tetragonal iron thiogallate (FeGa₂S₄) (#111), fixed FeGa₂Se₄ cell / HSE12s / largest spin moment on one atom 3.665 μB
tetragonal nickel aluminum sulfide (NiAlS₂) (#122) / hybrid DFT (HSE06) / largest spin moment on one atom 0.933 μB
tetragonal GdAgOSe (#129), +3% (001) biaxial strain / hybrid DFT (HSE06) / largest spin moment on one atom 6.850 μB
Gd3SbO3 (C2/m), Ba substituting for Gd (site 2 of 3), 8.33% Ba / hybrid DFT (HSE06) (remark: not the ground state) / largest spin moment on one atom 6.930 μB
rutile manganese dioxide / DFT (r2SCAN) / largest spin moment on one atom 2.397 μB; vs measured: ordered moment = 2.34 μB (for Mn)
CrAsTe (P213), (001) surface, 9.4 Å film / HISS / largest spin moment on one atom 3.370 μB
H6VO3F3 (R3m), at 6 GPa / v2-sregTM / largest spin moment on one atom 1.819 μB
CdNiF4 (Cmmm), (010) surface, 10.4 Å film / r²SCAN+rVV10 / largest spin moment on one atom 1.762 μB
CsCrTe2 (C2/m) / DFT (LDA) / largest spin moment on one atom 3.101 μB
monoclinic magnesium nickel oxide (Mg₄NiO₅) (#12), (100)-oriented surface, 17.1 Å thick layer / vdW-DF2 / largest spin moment on one atom 1.540 μB
rhombohedral zinc lanthanum vanadium oxide (ZnLa₂VO₆) (#148) / PBEsol+U / largest spin moment on one atom 0.953 μB
tetragonal Rb₅RhSO₂ (#123) / hybrid DFT (HSE06) / largest spin moment on one atom 1.484 μB
cubic cesium indium chromium bromide (Cs₂InCrBr₆) (#225) / r²SCAN+rVV10 (remark: not the ground state) / largest spin moment on one atom 3.088 μB
trigonal HfCrSi₂C₄ (#156), fixed HfMoSi₂C₄ cell / r²SCAN+SOC / largest spin moment on one atom 2.219 μB / largest orbital moment on one atom, in size 0.016 μB
tetragonal U₂SiGeO₈ (#82) / LDA+U / largest spin moment on one atom 2.043 μB
ilmenite nickel titanate / DFT-PBEsol (remark: not the ground state) / largest spin moment on one atom 1.506 μB; vs measured: ordered moment = 2.3 μB (for Ni, neutron diffraction)